{"compound": "YbIn2Se4", "space_group": "Cccm, orthorhombic", "method": "r2SCAN+rVV10", "remark": "without LO-TO splitting", "highest zone-center phonon frequency [cm-1]": 252}
{"compound": "AgCu5", "space_group": "P4/mmm, tetragonal", "system": "+1.5% [110] uniaxial strain", "method": "HSE06 hybrid DFT", "remark": "without LO-TO splitting", "highest zone-center phonon frequency [cm-1]": 222}
{"compound": "NiSbSe", "space_group": "Pmn21", "method": "DFT (PBEsol)", "remark": "without LO-TO splitting", "highest zone-center phonon frequency [cm-1]": 237}
{"compound": "Bi6TeO12", "space_group": "R-3, rhombohedral", "method": "r2SCAN+rVV10", "remark": "without LO-TO splitting", "highest zone-center phonon frequency [cm-1]": 707}
{"compound": "Cu2Ga2SeTe3", "space_group": "C2, monoclinic", "system": "(001) plane strained biaxially by -1.2%", "method": "DFT (PBEsol)", "remark": "without LO-TO splitting", "highest zone-center phonon frequency [cm-1]": 229}
{"compound": "ordered Sn0.2Si0.4Ge0.4", "space_group": "Cm, monoclinic", "system": "pressurized to 1.5 GPa", "method": "GFN1-xTB (tight binding)", "remark": "without LO-TO splitting", "highest zone-center phonon frequency [cm-1]": 386}
{"compound": "Co4Ni", "space_group": "Immm, orthorhombic", "system": "(100) plane strained biaxially by +1.2%", "method": "DFT (PBEsol)", "remark": "without LO-TO splitting", "highest zone-center phonon frequency [cm-1]": 249}
{"compound": "La2ScZrP4", "space_group": "P2/m, monoclinic", "method": "DFT (PBEsol)", "remark": "without LO-TO splitting", "highest zone-center phonon frequency [cm-1]": 324}
{"compound": "Ba2SrIn2As4", "space_group": "C2/m, monoclinic", "method": "PET-OMAD-S (machine-learned potential)", "remark": "without LO-TO splitting", "highest zone-center phonon frequency [cm-1]": 204}
{"compound": "Hf2SnGeO8", "space_group": "Cmmm", "method": "DFT (PBEsol)", "remark": "without LO-TO splitting", "highest zone-center phonon frequency [cm-1]": 781}
{"compound": "GeVAsO6", "space_group": "P312, trigonal", "method": "r2SCAN meta-GGA", "remark": "without LO-TO splitting", "highest zone-center phonon frequency [cm-1]": 704}
{"compound": "AlO(OH)", "space_group": "Pmn2_1, orthorhombic", "method": "r2SCAN meta-GGA", "remark": "without LO-TO splitting", "highest zone-center phonon frequency [cm-1]": 2733, "expt.": "AlO(OH) (boehmite, orthorhombic, Cmc21): highest zone-centre phonon = 3290 cm⁻¹ (powder, 300 K, FTIR)"}
{"compound": "Fe3Si", "space_group": "Fm-3m", "method": "r2SCAN meta-GGA", "remark": "without LO-TO splitting", "highest zone-center phonon frequency [cm-1]": 347}
{"compound": "Ca2MgAsN", "space_group": "P4/mmm", "method": "DFT (PBEsol)", "remark": "without LO-TO splitting", "highest zone-center phonon frequency [cm-1]": 547}
{"compound": "TaPd", "space_group": "P4/nmm", "system": "+3% biaxial strain in the (001) plane, other dimensions held", "method": "r2SCAN meta-GGA", "remark": "without LO-TO splitting", "highest zone-center phonon frequency [cm-1]": 176}
{"compound": "Ir2Cu5", "space_group": "R-3m, rhombohedral", "method": "PET-OMat-S (machine-learned potential)", "remark": "without LO-TO splitting", "highest zone-center phonon frequency [cm-1]": 246}
{"compound": "CoAl2", "space_group": "Fm-3m", "method": "PET-OMat-S (machine-learned potential)", "remark": "without LO-TO splitting", "highest zone-center phonon frequency [cm-1]": 315}
{"compound": "PdNiGa2", "space_group": "P4/mmm, tetragonal", "method": "PET-OMat-S (machine-learned potential)", "remark": "without LO-TO splitting", "highest zone-center phonon frequency [cm-1]": 197}
{"compound": "Mg2Be3S2Se3", "space_group": "R3m, rhombohedral", "method": "r2SCAN meta-GGA", "remark": "without LO-TO splitting", "highest zone-center phonon frequency [cm-1]": 608}
{"compound": "PoCl", "space_group": "C2/m, monoclinic", "system": "(001) plane strained biaxially by +0.75%", "method": "DFT-LDA", "remark": "doubtful: it relaxed to a cell whose proportions differ from the given one's by over 8%; without LO-TO splitting", "highest zone-center phonon frequency [cm-1]": 190}
{"compound": "AlBNAs", "space_group": "Pmm2, orthorhombic", "method": "HSE06 hybrid DFT", "remark": "without LO-TO splitting", "highest zone-center phonon frequency [cm-1]": 878}
{"compound": "C10H16N4O4", "space_group": "P2_1/c, monoclinic", "system": "pressurized to 3 GPa", "method": "rVV10", "remark": "without LO-TO splitting", "highest zone-center phonon frequency [cm-1]": 3144}
{"compound": "TlRe3Se4Cl2", "space_group": "P-1, triclinic", "method": "r2SCAN+rVV10", "remark": "without LO-TO splitting", "highest zone-center phonon frequency [cm-1]": 313}
{"compound": "ScZnRhO4", "space_group": "Imma, orthorhombic", "system": "(100) plane strained biaxially by +1.5%", "method": "DFT (PBEsol)", "remark": "without LO-TO splitting", "highest zone-center phonon frequency [cm-1]": 627}